Computed values

revPBE predicts that 2H-SnS2 (P-3m1) (remark: it relaxed far from the starting structure) has an energy of formation of -0.34 eV/atom. Measurements on it find a formation enthalpy of -40 kcal/mol, or -0.578 eV/atom (berndtite). PET-MAD-S 1.6 (machine-learned potential) predicts that AlCuAg (Ama2, no. 40) has an energy of formation of -0.09 eV/atom. r2SCAN+rVV10 predicts that AlTaMoO6 (Cmmm) has an energy of formation of -2.83 eV/atom. vdW-DF-cx predicts that In<sub>3</sub>Lu<sub>5</sub> (P6<sub>3</sub>/mcm, no. 193) has an energy of formation of -0.36 eV/atom. r2SCAN+rVV10 gives Pu<sub>3</sub>SeI<sub>7</sub> (P3m1, no. 156) an energy of formation of -1.46 eV/atom. rev-vdW-DF2 predicts that Ge<sub>3</sub>Te<sub>4</sub> (R-3m, no. 166) has an energy of formation of -0.06 eV/atom. PET-OMat-S (machine-learned potential) gives ordered In<sub>0.25</sub>Ga<sub>0.25</sub>Al<sub>0.5</sub>Sb (Amm2, no. 38) an energy of formation of -0.12 eV/atom. DFT (PBEsol) gives Ba2BN2I (R-3m) an energy of formation of -1.39 eV/atom. PET-OMAD-S (machine-learned potential) gives BiLaRb<sub>2</sub>TeS<sub>3</sub> (Pm, no. 6) an energy of formation of -1.21 eV/atom. DFT (LDA) predicts that Ni<sub>2</sub>FeGe (Fm-3m, no. 225) has an energy of formation of -0.15 eV/atom. When Ni2FeGe (alloy, Pm-3m) is measured, the formation enthalpy is -103.2 kJ/mol (high-temperature direct reaction calorimetry). r2SCAN+rVV10 gives RuPr3I3 (P2_1/m) an energy of formation of -1.16 eV/atom. DFT (r2SCAN) gives ordered ScMg<sub>0.5</sub>Hg<sub>0.5</sub> (Fm-3m, no. 225) an energy of formation of -0.27 eV/atom. BEEF-vdW gives InAl<sub>3</sub>As<sub>3</sub>Bi (P3m1, no. 156) an energy of formation of -0.21 eV/atom. PET-OMat-S (machine-learned potential) gives ordered Mg<sub>0.2</sub>Hg<sub>0.8</sub>Se<sub>0.2</sub>Te<sub>0.8</sub> (Imm2, no. 44) an energy of formation of -0.33 eV/atom. AM05 gives GaAuHf (P-62m, no. 189) an energy of formation of -0.49 eV/atom. DFT (r2SCAN) predicts that BiIrMg (F-43m, no. 216) has an energy of formation of -0.19 eV/atom.